Computed values

We ran r²SCAN+U on Ca3Fe2Ge3O12 garnet and found that its Néel point is 11 K, its magnetic ordering temperature in the mean-field approximation is 21 K, its TCW is -43 K, its energy span of the magnon dispersion is 2.9 meV and its largest spin-wave velocity is 1.2 km s⁻¹. Experimentally, Ca3Fe2Ge3O12 (Ia-3d) has a Néel temperature of 12.6 K (garnet, Mössbauer spectroscopy).

We ran DFT (r2SCAN) on tetragonal Al2Ir2MgMnTi2 (P-4m2) and found that its Néel point is 476 K, its magnetic ordering temperature in the mean-field approximation is 655 K, its TCW is -206 K, its energy span of the magnon dispersion is 106 meV and its largest spin-wave velocity is 32 km s⁻¹.

We ran DFT (r2SCAN) on monoclinic AgGeO6Te (C2/c) and found that its Néel point is 57 K, its magnetic ordering temperature in the mean-field approximation is 98 K, its TCW is -73 K, its energy span of the magnon dispersion is 63 meV, its largest spin-wave velocity is 51 km s⁻¹ and its lowest spin-wave speed c_min is 16 km s⁻¹.

When Cu2MnSiS4 (Pmn21) is calculated with DFT (r2SCAN), the Néel point is 8.9 K, the magnetic ordering temperature in the mean-field approximation is 21 K, the TCW is -24 K, the energy span of the magnon dispersion is 2.3 meV and the largest spin-wave velocity is 1.7 km s⁻¹. Experimentally, Cu2MnSiS4 (Pmn21) has a Néel temperature of 8 K (for Mn, of the Mn moments, from the magnetic susceptibility, on a polycrystal) and a Curie-Weiss temperature of -12.5 K (from the magnetic susceptibility, on a polycrystal).

When tetragonal As2FeO8Tl (I-4m2) is calculated with r²SCAN+U, the Néel point is 43 K, the magnetic ordering temperature in the mean-field approximation is 70 K, the TCW is -66 K, the energy span of the magnon dispersion is 7.6 meV, the largest spin-wave velocity is 5.2 km s⁻¹ and the lowest spin-wave speed c_min is 1.4 km s⁻¹.

We ran r²SCAN+U on Co3B7O13I (R3c) and found that its Néel point is 15 K, its magnetic ordering temperature in the mean-field approximation is 32 K and its TCW is -36 K. Experiment gives Co3B7O13I (F-43c) a Néel temperature of 38 K.

We ran DFT (r2SCAN) on tetragonal FePRu (P4/nmm) and found that its Néel point is 1370 K, its magnetic ordering temperature in the mean-field approximation is 2350 K, its TCW is 2070 K and its energy span of the magnon dispersion is 826 meV.

We ran r²SCAN+U on rhombohedral BaMn2O8P2 (R-3) and found that its Néel point is 120 K, its magnetic ordering temperature in the mean-field approximation is 310 K, its TCW is -316 K, its energy span of the magnon dispersion is 32 meV and its largest spin-wave velocity is 11 km s⁻¹.

When tetragonal GdNa2O4Y (I-4m2) is calculated with DFT (r2SCAN), the Néel point is 1.8 K, the magnetic ordering temperature in the mean-field approximation is 4.2 K, the TCW is -4.4 K, the energy span of the magnon dispersion is 0.32 meV and the largest spin-wave velocity is 0.16 km s⁻¹.

We ran DFT (r2SCAN) on orthorhombic AlCo6Sc5 (Cmmm) and found that its Néel point is 510 K, its magnetic ordering temperature in the mean-field approximation is 615 K and its TCW is 171 K.

We ran DFT (r2SCAN) on orthorhombic Ba2Cu2LaO7Tl (Pmm2) and found that its Néel point is 181 K, its magnetic ordering temperature in the mean-field approximation is 330 K, its TCW is -309 K, its energy span of the magnon dispersion is 417 meV, its largest spin-wave velocity is 130 km s⁻¹ and its lowest spin-wave speed c_min is 10 km s⁻¹.

When monoclinic MgO7P2V (C2) is calculated with r²SCAN+U, the Néel point is 5.6 K, the magnetic ordering temperature in the mean-field approximation is 8.2 K, the TCW is -2.5 K, the energy span of the magnon dispersion is 1.9 meV, the largest spin-wave velocity is 0.73 km s⁻¹ and the lowest spin-wave speed c_min is 0.32 km s⁻¹.